Computed values

Q: What does r2SCAN meta-GGA give for CaLaMg6 in Amm2?
A: The E above hull is 70 meV atom⁻¹, the cohesive energy is 2.10 eV per atom, the DOS at the Fermi level is 0.70 per eV per atom, the γ_bare is 13.28 mJ/(mol K²) and the density is 2.46 g/cm³.

Task: estimate the r2SCAN meta-GGA result for Y4NiSb in P21/m.
Answer: E above hull 69 meV atom⁻¹, cohesive energy 4.51 eV per atom, DOS at the Fermi level 0.60 per eV per atom, γ_bare 8.46 mJ/(mol K²), density 5.50 g/cm³ and spin-orbit-corrected formation energy per atom -0.565 eV per atom

Task: estimate the r2SCAN meta-GGA result for YMg4S5 in No. 139.
Answer: E above hull 70 meV atom⁻¹, cohesive energy 4.30 eV per atom, DOS at the Fermi level 0.15 per eV per atom, γ_bare 3.6 mJ/(mol K²) and density 3.09 g/cm³

Q: What does r2SCAN meta-GGA give for CaCu2As2 in No. 129?
A: The E above hull is 9 meV atom⁻¹, the cohesive energy is 3.70 eV per atom, the DOS at the Fermi level is 0.29 per eV per atom, the γ_bare is 3.35 mJ/(mol K²) and the density is 5.99 g/cm³.

Q: What does r2SCAN meta-GGA give for Bi6O8S in No. 148?
A: The constant-volume heat capacity at 50 K is 111 J/(mol K), the constant-volume heat capacity at 100 K is 190 J/(mol K), the constant-volume heat capacity at 200 K is 279 J/(mol K), the constant-volume heat capacity at 298 K is 320 J/(mol K), the constant-volume heat capacity at 600 K is 358 J/(mol K) and the constant-volume heat capacity at 1000 K is 368 J/(mol K).

Task: estimate the PBEsol+DMFT result for Mo2As3 in No. 12 (-2% uniaxial strain parallel to [001]).
Answer: Sommerfeld parameter γ 6.015 mJ/(mol K²)

Task: estimate the r2SCAN meta-GGA result for ordered AlP0.25As0.5Sb0.25 in No. 82.
Answer: lowest zone-centre optic mode frequency (negative when imaginary) 101.3 cm^-1, mean linear thermal expansivity at 300 K 4.051 ×10⁻⁶ K⁻¹, thermodynamic Grüneisen parameter γth at 300 K 0.583, Cp at 300 K 43.76 J/(mol K) and entropy (298.15 K) 52.54 J/(mol K)

Task: estimate the r2SCAN meta-GGA result for Y4Sn2Ge in No. 12.
Answer: E above hull 94 meV atom⁻¹, cohesive energy 4.68 eV per atom, DOS at the Fermi level 0.48 per eV per atom, γ_bare 7.91 mJ/(mol K²), density 5.69 g/cm³ and spin-orbit-corrected formation energy per atom -0.836 eV per atom

Task: estimate the r2SCAN meta-GGA result for Mg9Cu2Al3Si7 in No. 174.
Answer: E above hull 21 meV atom⁻¹, cohesive energy 3.34 eV per atom, DOS at the Fermi level 0.15 per eV per atom, γ_bare 7.6 mJ/(mol K²) and density 2.78 g/cm³

Q: What does r2SCAN+rVV10 give for Si0.79Ca0.21O0.971N0.546 glass (remark: a learned potential made the glass)?
A: The vibrational entropy S_vib at 300 K is 1.67 k_B per atom and the ZPE is 99.1 meV atom⁻¹.

Task: estimate the r2SCAN meta-GGA result for Cu3S2 in No. 155.
Answer: E above hull 46 meV atom⁻¹, cohesive energy 3.74 eV per atom, DOS at the Fermi level 0.54 per eV per atom, γ_bare 6.35 mJ/(mol K²) and density 5.60 g/cm³

Task: estimate the r2SCAN+rVV10 result for VTe2 in C2/m.
Answer: vibrational entropy at 50 K 18.0 J/(mol K), vibrational entropy at 100 K 48.3 J/(mol K), vibrational entropy at 200 K 91.8 J/(mol K), vibrational entropy at 298 K 120.0 J/(mol K), vibrational entropy at 600 K 171.3 J/(mol K) and vibrational entropy at 1000 K 209.1 J/(mol K)
Measurements on it find a standard entropy of 113.5 J/(mol K) (298.15 K, from calorimetric heat capacity).

Q: What does a learned potential, harmonic, at constant volume, without any electrons' part, on a structure that the potential relaxed and DFT didn't give for BaV2O2F8 in No. 168?
A: The harmonic heat capacity at 298 K by a learned potential is 259 J/(mol K).

Q: What does PET-OMAD-S (machine-learned potential) give for antiperovskite Ca3NBi in No. 221?
A: The mean linear thermal expansivity at 300 K is 15.60 ×10⁻⁶ K⁻¹, the thermodynamic Grüneisen parameter γth at 300 K is 1.615, the Cp at 300 K is 116.70 J/(mol K) and the entropy (298.15 K) is 160.60 J/(mol K).

Q: What does PBEsol+DMFT give for CrRh12Zn3 in No. 123?
A: The Sommerfeld parameter γ is 56.22 mJ/(mol K²).

Q: What does r2SCAN meta-GGA give for Fe3PdP2 in Pmc21?
A: The E above hull is 52 meV atom⁻¹, the cohesive energy is 4.47 eV per atom, the DOS at the Fermi level is 0.25 per eV per atom, the γ_bare is 3.54 mJ/(mol K²) and the density is 7.84 g/cm³.

Q: What does r2SCAN meta-GGA give for ordered Ba0.5Ca0.5MgGe in No. 164?
A: The E above hull is 66 meV atom⁻¹, the cohesive energy is 3.14 eV per atom, the DOS at the Fermi level is 0.09 per eV per atom, the γ_bare is 0.66 mJ/(mol K²) and the density is 3.88 g/cm³.

Q: What does r2SCAN+rVV10 give for USnSe4 in C2/m?
A: The E above hull is 90 meV atom⁻¹, the cohesive energy is 4.27 eV per atom, the DOS at the Fermi level is 0.28 per eV per atom, the γ_bare is 3.90 mJ/(mol K²), the density is 6.52 g/cm³ and the spin-orbit-corrected formation energy per atom is -0.900 eV per atom.

Q: What does r2SCAN+rVV10 give for Si0.67Al0.33O0.976N0.573 glass (remark: a learned potential made the glass)?
A: The vibrational entropy S_vib at 300 K is 1.46 k_B per atom and the ZPE is 103 meV atom⁻¹.

Task: estimate the r2SCAN meta-GGA result for YScAu4Ga2 in No. 166.
Answer: E above hull 84 meV atom⁻¹, cohesive energy 4.10 eV per atom, DOS at the Fermi level 0.42 per eV per atom, γ_bare 8.00 mJ/(mol K²), density 11.72 g/cm³ and spin-orbit-corrected formation energy per atom -0.673 eV per atom

Task: estimate the DFT (PBEsol) result for SrBe2PAs in No. 107.
Answer: entropy (298.15 K) 129.60 J/(mol K)

Task: estimate the r2SCAN+rVV10 result for MgSb2S4 in No. 12.
Answer: vibrational entropy at 50 K 26.6 J/(mol K), vibrational entropy at 100 K 74.9 J/(mol K), vibrational entropy at 200 K 160.3 J/(mol K), vibrational entropy at 298 K 221.9 J/(mol K), vibrational entropy at 600 K 338.1 J/(mol K) and vibrational entropy at 1000 K 426.3 J/(mol K)

Q: What does r2SCAN meta-GGA give for YbHgF4 in No. 123?
A: The E above hull is 185 meV atom⁻¹, the cohesive energy is 4.02 eV per atom, the DOS at the Fermi level is 0.96 per eV per atom, the γ_bare is 13.56 mJ/(mol K²), the density is 8.50 g/cm³ and the spin-orbit-corrected formation energy per atom is -3.016 eV per atom.

Q: What does PBEsol+DMFT give for GdNiO2 in No. 123 (at 8 GPa)?
A: The Sommerfeld parameter γ is 19.080 mJ/(mol K²).